DFT results

V3S5 [P1] was studied in r2SCAN+U and PBEsol+U, where its highest polar longitudinal frequency equals 433 cm-1.
Within r2SCAN shifted to the HSE06 gap, Rb₂K₂IrO₄ [C2/m] is found to have a theoretical onset above band gap of 0.08 eV, an onset of direct absorption at 10 per μm of 4.03 eV, a direct absorption at 589 nm of 0.00 per μm and an efficiency of an ideal solar cell 0.5 μm thick by direct absorption of 5.7 %.
AgZnF6 [P-31c] was studied in r2SCAN + spin-orbit coupling, where its magnetic anisotropy constant equals 0.037 MJ/m³ and its magnetic anisotropy energy equals 0.023 meV per magnetic atom.
Within r2SCAN, YTa₂Fe₃ [P4/mmm] is found to have an interband ε2 (3 eV) of 21 and an interband ε2 (5 eV) of 13.
Cd₃AsClI₂ [Pm] was studied in r2SCAN, where its lowest optical phonon at the zone centre (negative if imaginary) equals 22.76 cm⁻¹.
NaLaCu2O4 [I4/mmm] was studied in r2SCAN+U, where its bulk modulus equals 137 GPa.
Within r2SCAN, Mo₂Ni₆Cu [P4₂/mnm] is found to have a states at the Fermi level per eV per atom of its element (Mo 4d) of 0.56, a states at the Fermi level per eV per atom of its element (Ni 3d) of 0.46 and a states at the Fermi level per eV per atom of its element (Cu 3d) of 0.16.
Within PBEsol, RbScMgBr₆ [P312] (remark: doubtful) is found to have a hole mass (harmonic mean over directions) of 1.039 m_e.
RbInTe₂ [I4/mcm] (temperature: 300, doping: 20) was studied in r2SCAN's bands with HSE06's correction to the gap (with spin-orbit coupling), where its theoretical band gap with spin-orbit coupling, negative for an overlap equals 1.66 eV.
NiTa₂F₁₂ [P1̄] was studied in r2SCAN+U+rVV10, where its bulk over shear modulus equals 1.35, its longitudinal sound speed equals 3.06 km/s, its transverse sound speed equals 1.87 km/s, its mean sound speed equals 2.07 km/s, its Debye temperature equals 262 K and its minimum lattice thermal conductivity equals 0.69 W/(m K).
Within SCAN+rVV10, WVO₄ [Imm2] is found to have a theoretical band gap of 0.00 eV.
Within r2SCAN, K₆Na₁₄MgTl₁₈ [Pm3̄] is found to have an electrons per atom (filled shells, K 3p) of 6.0, a band centre from the valence band top (filled shells, K 3p) of -15.62 eV, an electrons per atom (filled shells, Tl 6s) of 1.5, a band centre from the valence band top (filled shells, Tl 6s) of -6.00 eV, an electrons per atom (filled shells, Tl 6p) of 2.2 and a band centre from the valence band top (filled shells, Tl 6p) of -1.68 eV.
Within r2SCAN, Gd₂Cu(SO₄)₂(TeO₃)₂ [P1̄] is found to have an electron mass (at 22° from [11−1]) of 39 m_e.
Hole carriers in Cu(C₄H₄N₂)(SCN) [P2₁] was studied in HSE06 + spin-orbit coupling, where its Seebeck coefficient at 300 K (doping 1e+18 per cm³) equals 573 μV/K, its Seebeck coefficient at 300 K (doping 1e+19 per cm³) equals 375 μV/K, its Seebeck coefficient at 300 K (doping 1e+20 per cm³) equals 179 μV/K and its Seebeck coefficient at 300 K (doping 1e+21 per cm³) equals 77 μV/K.
CuScS₂ [P2/m] was studied in HSE06, where its theoretical least direct gap equals 2.19 eV and its theoretical band gap with spin-orbit coupling equals 1.66 eV. In experiments on CuScS2 (P3m1), the smallest direct gap is 2.3 eV (optical absorption) and the band gap is 2.05 eV (powder, diffuse reflection spectroscopy).
Within r2SCAN + spin-orbit coupling, FeCoNi6 [P4/mmm] is found to have a spin magnetisation of 1.28 T.
FeTiO₃F [Cc] was studied in r2SCAN+U, where its energy above competing phases equals 18 meV/atom.
Within r2SCAN+rVV10, NaPbBiBr₆ [P3̄1c] is found to have a volume of 33.8 Å³/atom.
Within HSEsol, Sc substituting for Co in Co2ZrSi2 [I4/mmm] (1 in 10) is found to have a density of states within about 0.4 eV of the Fermi level of 0.319 states/eV per atom.
Within r2SCAN+rVV10, Pnma GeSe(100) on P63mc AlN(10-10) is found to have a work of separation of 0.979 J/m², a shortest distance across of 1.98 Å and an interface dipole of -0.285 eV.
Within AM05, La₆Cu₃Ni [Amm2] (ε = +1% along [010], all other strain components zero) (remark: doubtful) is found to have a density of states within about 0.2 eV of the Fermi level of 1.104 states/eV per atom.
Within r2SCAN, La₂MgGeO₆ (112̄) [P2₁/c] is found to have a surface ionization energy of 6.36 eV.
Co₂Pt₂O₇ [Fd3̄m] was studied in r2SCAN+U, where its bulk modulus equals 172 GPa.
Within r2SCAN, Mn₂FeSn [Imm2] is found to have a states at the Fermi level of 0.49 per eV per atom.